{"compound": "orthorhombic CsLi2BS3", "space_group": "Pnma, no. 62", "system": "at 300 kelvin", "method": "DFT-r2SCAN", "lattice contribution to the thermal conductivity [W/(m K)]": 0.60, "monoisotopic lattice thermal conductivity [W/(m K)]": 0.61, "phonon thermal conductivity for a grain size of 100 nm [W/(m K)]": 0.56, "lattice contribution to the thermal diffusivity [mm²/s]": 0.41, "isochoric volumetric heat capacity [MJ/(m³ K)]": 1.47, "mode-heat-capacity-weighted average anharmonic linewidth as a percentage of frequency": 5.7}
{"compound": "orthorhombic YSeF (yttrium fluoroselenide)", "space_group": "Cmcm, no. 63", "method": "DFT-r2SCAN", "cell volume per atom [Å³/atom]": 21.9, "measured": "YSeF (Pnma): volume 21.28 Å³/atom (diffraction)"}
{"compound": "CrPd3Au2", "space_group": "Cmmm", "method": "DFT-r2SCAN", "compression modulus [GPa]": 162}
{"compound": "Sc2ZrSnN", "space_group": "P4/mmm", "method": "DFT-r2SCAN", "compression modulus [GPa]": 127}
{"compound": "orthorhombic LaAsTe", "space_group": "Pnma, no. 62", "method": "evGW0 from r2SCAN", "smallest direct gap from eigenvalue self-consistent GW0 [eV]": 0.60}
{"compound": "tetragonal BaInGeF", "space_group": "P4/nmm, no. 129", "method": "DFT-HSE06", "computed E_gap [eV]": 0.00}
{"compound": "orthorhombic LaCuO3", "space_group": "Ama2, no. 40", "method": "DFT-HSE06", "electronic dielectric constant": 5.08, "refractive index": 2.25, "birefringence δ": 0.515, "normal-incidence reflectance below the band gap": 0.148, "electronic polarizability [Å³ per formula unit]": 9.56}
{"compound": "trigonal CaPAsO6", "space_group": "P312, no. 149", "system": "using the CaSbAsO6 cell parameters", "method": "HSE06+BSE", "lowest direct exciton binding energy [eV]": 0.995, "excitation energy of the lowest-lying bright excitonic state [eV]": 3.614, "index of refraction at 589 nm (excitons included)": 1.951}